Calculated properties

Within DFT (LDA), Cr2Cu2SbS6 (C2/m) (spins 120° spiral) is found to have a total magnetic moment per atom of 0.00 μ_B/atom. Within r2SCAN+rVV10, C11H11ClN4O2 (Cc) is found to have an electron occupation of the 2p subshell per nitrogen atom of 3.6, a N 2p-band center vs. VBM (occupied states) of -5.28 eV, an electron occupation of the 3p subshell per chlorine atom of 5.1 and a Cl 3p-band center vs. VBM (occupied states) of -3.49 eV. Ir6RuHf (P4/mmm, No. 123) was studied in DFT (r2SCAN), where its density of states at the Fermi energy including spin-orbit interaction equals 0.75 per eV per atom and its E_coh with spin-orbit coupling equals 6.70 eV atom⁻¹. F-43m GaSb(100) on P-4m2 AlInAs2(001) [zincblende (100)], lattice match 4 was studied in r2SCAN+rVV10 (remark: not checked against measurements), where its barrier height for holes going from GaSb to AlInAs2 equals 0.86 eV and its barrier height for electrons going from AlInAs2 to GaSb equals 0.02 eV. LuBaO6Cl (P312, No. 149) was studied in WC, where its ΔH_f equals -1.49 eV atom⁻¹. As measured, unstrained CdP2 (P43212) has a band gap of 2.02 eV (single crystal, 293 K). Within M05-2X, α-cadmium diphosphide ((001) plane strained biaxially by -2.4%) is found to have a calculated minimum direct energy gap of 4.255 eV. Within HISS, Hg5Se2Te3 (R3m) (on the lattice of Cd5Se2Te3) is found to have a calculated band-gap energy of 0.00 eV. Within r2SCAN shifted to the HSE06 gap, AcCrPuO6 (P-31c) is found to have a RI at 589 nm (polarization ⊥ c) of 3.13 and a refractive index at 589 nm for light polarized along c of 2.22.